DFT results

Hf2Zr3O10 (R-3m) (at 4 GPa) was studied in LDA, where its theoretical band gap equals 3.40 eV.
xenotime erbium(III) phosphate was studied in HSE06 (remark: 4f levels left out), where its theoretical band gap equals 8.34 eV.
K3BS3 (R3m) was studied in GW (G0W0@r2SCAN), where its theoretical band gap equals 4.22 eV.
Within HSE06, BeF2 (I-43m) is found to have a theoretical band gap of 10.27 eV.
PbCdSSe (R3m) (+3% (0001) biaxial strain) was studied in PBE0, where its theoretical band gap equals 1.90 eV.
Si2P2Se (Cmc21) was studied in HSE06, where its theoretical band gap equals 2.19 eV.
LiSrSb (P63/mmc) was studied in HSE06, where its theoretical band gap equals 1.38 eV.
Within HSE06, BaIn2Te4 (Cccm) is found to have a theoretical band gap of 1.66 eV.
the NaCl-type scandium monoantimonide (001) surface (11.8 Å thick layer) was studied in WC, where its theoretical band gap equals 0.00 eV.
Experimentally, GaP (F-43m) has a band gap of 2.25 eV (zincblende, indirect). gallium monophosphide was studied in GLLB-SC, where its theoretical band gap equals 2.51 eV.
LiMgCdIn (Pmn21) was studied in r2SCAN, where its theoretical band gap equals 0.00 eV.
Ba2MgCl6 (Fm-3m) was studied in DD-r2SCANH with spin-orbit coupling, where its theoretical band gap equals 6.98 eV.
In experiments on Y2O3 (Ia-3), the band gap is 5.6 eV (approximate). Within PBE0@PBE, A-type yttrium sesquioxide is found to have a theoretical band gap of 6.65 eV.
Al2VO4(PO4) (P-4) was studied in r2SCAN, where its theoretical band gap equals 4.11 eV.
Within r2SCAN, Y5CoB (P4/nmm) is found to have a theoretical band gap of 0.00 eV.
Experimentally, CaO (Fm-3m) at ambient pressure has an optical gap of 6.9 eV (at an unstated temperature). Within GW (G0W0@PBE), burnt lime (at 16 GPa) is found to have a theoretical band gap of 5.85 eV.